Sn₂Au₃ (Fdd2, orthorhombic) was studied in r2SCAN, where its intraband plasma frequency equals 5.29 eV, its v_F,rms equals 9.10 ×10⁵ m/s, its resistivity–mean free path product (ρλ) equals 17.2 ×10⁻¹⁶ Ω m², its ω_p,min equals 4.75 eV, its Drude plasma energy (maximum over directions) equals 6.04 eV and its product of bulk resistivity and mean free path (ρ_0λ) along the optimal axis equals 14.1 ×10⁻¹⁶ Ω m².
IrRhY₂Te₂ (I4̄2d, tetragonal) (temperature: 300) was studied in Boltzmann equation in PET-MAD, on a structure that the potential relaxed and DFT didn't, where its average κ_L at room temperature (MLIP, BTE) equals 2.55 W/m·K, its κ_L along the highest-κ_L direction (BTE, MLIP, 300 K) equals 2.60 W/m·K, its smallest eigenvalue of κ_lat (ML potential, phonon BTE, T = 300 K) equals 2.46 W/m·K, its highest-to-lowest directional ratio of lattice thermal conductivity κ_l at room temperature obtained by solving the BTE with a machine learning potential (MLP) equals 1.06, its isotopically pure mean κ_L at room temperature (MLIP, BTE) equals 2.56 W/m·K and its mode-averaged relative phonon linewidth ⟨Γ/ω⟩ (MLFF + BTE, 300 K) equals 1.63 %.
AuOCl (R-3) was studied in r2SCAN, where its number of electrons in occupied 5d states per Au atom equals 8.8, its Au 5d-band center vs. VBM (occupied states) equals -3.45 eV, its number of electrons in occupied 2p states per O atom equals 4.8, its O 2p-band center vs. VBM (occupied states) equals -3.59 eV, its number of electrons in occupied 3p states per Cl atom equals 5.4 and its Cl 3p-band center vs. VBM (occupied states) equals -1.49 eV.
Hg substituting for Li in LiVN2 (I-42d) (1 in 8) was studied in HSE06, where its substitution energy equals 3.69 eV.
Cu₅AgNi₂ (C2/m, monoclinic) (+2% biaxial strain in the (010) plane, other dimensions held) was studied in HISS, where its calculated band-gap energy equals 0.00 eV.
H in an interstitial position in PdRb₂F₆ (Fm3̄m, cubic) (in the growth that favours it most) was studied in r²SCAN with HSE06 band edges, where its defect formation enthalpy with the Fermi energy at midgap equals 0.80 eV.
An O self-interstitial in orthorhombic perovskite ZrPbO₃ (Pbam, orthorhombic) (in the growth that favours it most) was studied in r²SCAN with HSE06 band edges (remark: From another starting structure this defect rearranged the whole cell, so a lower form exists, its energies are upper limits, and its levels may be wrong), where its defect formation enthalpy with the Fermi energy at midgap equals 0.70 eV.
Within r2SCAN, Pb₂AgK (Cmcm, orthorhombic) is found to have a bare intraband plasma frequency ħω_p of 3.27 eV, a lowest bare plasma energy over all polarisations of 2.71 eV, a lowest plasmon energy ħω_pl of 10.03 eV, a solar-weighted absorptance of an optically thick sample of 47 %, a daylight transmittance of a 10 nm film of 23 % and a bandwidth of hyperbolic dispersion of 0.00 eV.
Within PBEsol, InLa₅ (P4/mmm, tetragonal) is found to have a bulk modulus B of 30 GPa.
CaLu2O4 (Pnma) (site: Lu) was studied in an estimate of Ce³⁺'s light (r²SCAN+U ΔSCF and a learned potential's force constants), where its Ce(III) luminescence Stokes shift (est.) equals 0.32 eV and its estimated FWHM of each of the two Ce³⁺ emission bands at room temperature equals 241 meV.
Within r2SCAN, WCrNi₂O₈ (111) (P2, monoclinic) is found to have a surface energy σ of 0.89 J/m^2.
Within r2SCAN, AuV₃ (Cmmm, orthorhombic) is found to have an average V Bader charge of 0.27 e and an average Au Bader charge of -0.81 e.
B32 LiGa (100) on emplectite BiCuS₂ (001) was studied in r²SCAN+rVV10 (remark: this method failed a lab check: work of separation), where its ideal work of separation (W_sep) equals 1.43 J/m^2.
Co3Ni (Pmm2) was studied in r2SCAN, where its G equals 95.9 GPa, its Young modulus equals 252 GPa, its Poisson's ratio equals 0.31, its calculated density equals 9.22 g/cc, its incompressibility K equals 227 GPa and its A^U equals 0.39.
Within r2SCAN, Al₅Au₂Mg₃ (Cm, monoclinic) is found to have a formation energy of -0.24 eV/atom.
C10H8Cl2CuI2N2 (P-1) (+1.5% uniaxial strain along [100]) was studied in optB88-vdW, where its hole effective mass (harmonic mean over directions) equals 2.179 m0 and its largest atomic spin magnetic moment equals 0.474 Bohr magnetons.
Within HSE06, Mn₇SmO₁₂ (Im3̄, cubic) (remark: 4f levels left out) is found to have a calculated single-spin-channel band gap of 5.11 eV.
Within r²SCAN+rVV10 with HSE06 band edges, a missing Al atom in Al₂Sr₃As₄ (C2/c, monoclinic) (remark: further charges may be stable) is found to have a (3+/+) level relative to the valence band maximum of 0.07 eV, a (3+/+) level's depth below the conduction band minimum of 1.71 eV, a (2-/3-) level relative to the valence band maximum of 0.82 eV and a (2-/3-) level's depth below the conduction band minimum of 0.95 eV.
Co3O2F4 (C2/m) was studied in r²SCAN+U, where its Co–O nearest-neighbor distance equals 1.73 Å and its Co–F nearest-neighbor distance equals 1.96 Å.
The 119Sn Mössbauer parameters of Sn₂Pd₄MgSc (R3̄m, rhombohedral) was studied in r2SCAN, where its Sn isomer shift relative to CaSnO₃ or SnO₂ equals 1.44 mm/s, its tin quadrupole splitting Δ equals 0.01 mm/s, its V_zz(Sn) equals -0.097 ×10²¹ V/m² and its EFG asymmetry parameter η at the Sn site equals 0.00.
Er₂CeRb₃S₆ (C2/m, monoclinic) was studied in r²SCAN+rVV10, where its electron mass parallel to the b-axis equals 0.66 m0, its electron effective mass m* along a direction tilted 11° from the reciprocal axis a* equals 0.68 m0 and its m_e* (11° from [001]) equals 0.75 m0.
Within a dielectric-dependent hybrid + SOC, a Ba₀.₅Ca₀.₅ZrO₃/KTaO₃ heterostructure, coherently strained to (001)-oriented Ba₀.₅Ca₀.₅ZrO₃ is found to have a valence band step from KTaO₃ to Ba₀.₅Ca₀.₅ZrO₃ of -0.489 eV, a calculated band gap E_g of Ba₀.₅Ca₀.₅ZrO₃ of 5.555 eV and a calculated band gap E_g of KTaO₃ of 3.529 eV.
Mg2HgZnTe4 (R3m) was studied in LDA, where its cell volume per atom equals 31.4 A^3/atom.
Within r2SCAN, Mn₂TaHf (P4/mmm, tetragonal) is found to have a Ta–Mn nearest-neighbor distance of 2.64 Å and a Hf–Mn nearest-neighbor distance of 2.72 Å.
Within r2SCAN, Ru₃YbBa₄O₁₂ (Cm, monoclinic) is found to have a calculated band-gap energy of 0.05 eV.
Within r²SCAN+rVV10, trigonal GeO₂ (101̄0) on tetragonal Rb₂HgO₂ (110) is found to have a d_min (film–substrate) of 1.72 Å.
AgPt₂Ir (Pmmm, orthorhombic) was studied in LDA, where its density of states within about 0.2 eV of the Fermi energy equals 1.232 states/eV per atom and its avg. Fermi velocity v_F equals 2.691 10⁵ m/s.
Within r2SCAN, Al₃Cu₂La (P6/mmm, hexagonal) is found to have a formation energy of -0.48 eV/atom.
HgCsBr₂ (I4̄2m, tetragonal) was studied in r²SCAN+rVV10, where its convex hull distance ΔE_hull equals 36 meV per atom, its cohesive energy per atom equals 2.36 eV/atom, its calculated density equals 5.47 g/cc and its formation enthalpy with spin-orbit coupling equals -1.237 eV/atom.
Within PBEsol+DMFT, SnFe₃ (Pm3̄m, cubic) is found to have a largest persistent d-electron local moment in the paramagnet of 1.809 Bohr magnetons, a largest equal-time local magnetic moment of any d shell of 2.321 Bohr magnetons and a quasiparticle mass enhancement of 4.891.
Within r²SCAN+rVV10 with HSE06 band edges, tetragonal Sr₂TiO₄ (001)/tetragonal Cu₂ZnGeSe₄ (001) is found to have a valence band step from Cu₂ZnGeSe₄ to Sr₂TiO₄ of -1.68 eV and a conduction band step from Cu₂ZnGeSe₄ to Sr₂TiO₄ of 1.06 eV.
URbSbO₆ (Imma, orthorhombic) was studied in HSE06, where its calculated direct gap E_g^dir equals 3.33 eV, its calculated band-gap energy (incl. SOC) equals 3.22 eV and its calculated minimum direct band gap with spin-orbit coupling equals 3.22 eV.